At the r²SCAN level, Li<sub>2</sub>In<sub>2</sub>SiSe<sub>6</sub> in Cc shows a calculated minimum vertical gap between the valence and conduction bands of 1.98 eV. In experiments on Li2In2SiSe6 (Cc), the band gap is 2.54 eV (powder).
At the HSE level, KPbTbCl<sub>6</sub> (potassium lead terbium chloride) in P-31c (remark: 4f levels left out) shows a calculated minimum vertical gap between the valence and conduction bands of 5.71 eV.
According to r²SCAN, NaBe<sub>3</sub>AlC<sub>2</sub>H<sub>2</sub> in P6<sub>3</sub>mc has a calculated minimum vertical gap between the valence and conduction bands of 2.60 eV.
According to HSE, Zr(HPO<sub>3</sub>)<sub>2</sub> in P-3 has a calculated minimum vertical gap between the valence and conduction bands of 6.22 eV and a calculated electronic band gap E<sub>g</sub> with SOC included of 6.22 eV.
At the HSE level, CsRbPb<sub>2</sub>F<sub>6</sub> (cesium rubidium lead fluoride) in Amm2 shows a calculated minimum vertical gap between the valence and conduction bands of 4.81 eV, a calculated electronic band gap E<sub>g</sub> with SOC included of 4.05 eV and a calculated lowest direct bandgap including spin-orbit interaction of 4.07 eV.
According to HSE, Sr3CaSe4 in Cmmm has a calculated minimum vertical gap between the valence and conduction bands of 3.02 eV, a calculated electronic band gap E<sub>g</sub> with SOC included of 2.88 eV and a calculated lowest direct bandgap including spin-orbit interaction of 2.88 eV.
At the HSE level, In<sub>4</sub>Ge<sub>3</sub>O<sub>12</sub> in P-1 shows a calculated minimum vertical gap between the valence and conduction bands of 2.71 eV.
At the HSE level, ZnMnP<sub>2</sub>O<sub>7</sub> in P-1 shows a calculated minimum vertical gap between the valence and conduction bands of 4.70 eV.
At the B3LYP level, stolzite (PbWO<sub>4</sub>) (r2SCAN-optimized structure) shows a calculated minimum vertical gap between the valence and conduction bands of 4.95 eV. In experiments on it, the band gap is 4.7 eV (thermoluminescence and photocurrent).
According to HSE, NaAlAsH in P6<sub>3</sub>mc has a calculated minimum vertical gap between the valence and conduction bands of 3.39 eV and a calculated electronic band gap E<sub>g</sub> with SOC included of 2.70 eV.
According to HSE, KCu<sub>2</sub>IBr<sub>2</sub> in P2<sub>1</sub>/m has a calculated minimum vertical gap between the valence and conduction bands of 3.30 eV, a calculated electronic band gap E<sub>g</sub> with SOC included of 3.21 eV and a calculated lowest direct bandgap including spin-orbit interaction of 3.21 eV.
According to HSE, Rb3NdTm2O6 in C2/m (remark: 4f levels left out) has a calculated minimum vertical gap between the valence and conduction bands of 5.05 eV.
At the HSE level, Rb2PdI2Cl4 in I4/mmm shows a calculated minimum vertical gap between the valence and conduction bands of 1.57 eV, a calculated electronic band gap E<sub>g</sub> with SOC included of 1.10 eV and a calculated lowest direct bandgap including spin-orbit interaction of 1.44 eV.
At the HSE06+D3 level, CsTmZnTe<sub>3</sub> (cesium thulium zinc telluride) in Cmcm (remark: 4f levels left out) shows a calculated minimum vertical gap between the valence and conduction bands of 2.03 eV.
At the HSE level, thortveitite-type Sc<sub>2</sub>Si<sub>2</sub>O<sub>7</sub> shows a calculated minimum vertical gap between the valence and conduction bands of 6.58 eV and a calculated electronic band gap E<sub>g</sub> with SOC included of 6.39 eV.
According to HSE, Fe<sub>7</sub>Ge<sub>3</sub>S<sub>13</sub> in Cc has a calculated minimum vertical gap between the valence and conduction bands of 2.22 eV.
At the r²SCAN level, Li<sub>2</sub>ZnPdF<sub>8</sub> (lithium zinc palladium fluoride) in Cmmm shows a calculated minimum vertical gap between the valence and conduction bands of 1.89 eV.
At the HSE level, double perovskite MoCoBa2O6 shows a calculated minimum vertical gap between the valence and conduction bands of 2.83 eV.
At the HSE level, AgCo(SO<sub>4</sub>)<sub>2</sub> in P-1 shows a calculated minimum vertical gap between the valence and conduction bands of 2.13 eV.
At the HSE level, Mg<sub>2</sub>SnSiN<sub>4</sub> in Pmn2<sub>1</sub> shows a calculated minimum vertical gap between the valence and conduction bands of 3.06 eV.
According to HSE, Ba2Cu2NpS5 in C2/m has a calculated minimum vertical gap between the valence and conduction bands of 1.84 eV.
According to HSE, NaGd<sub>2</sub>OsO<sub>6</sub> (sodium gadolinium osmium oxide) in P2<sub>1</sub>/c has a calculated minimum vertical gap between the valence and conduction bands of 2.71 eV.
According to HSE, monoclinic InVO<sub>4</sub> in C2/m has a calculated minimum vertical gap between the valence and conduction bands of 4.66 eV and a calculated electronic band gap E<sub>g</sub> with SOC included of 4.53 eV.
According to HSE, C<sub>8</sub>H<sub>4</sub>K<sub>2</sub>O<sub>4</sub> in P2<sub>1</sub>/c has a calculated minimum vertical gap between the valence and conduction bands of 4.53 eV and a calculated electronic band gap E<sub>g</sub> with SOC included of 4.53 eV.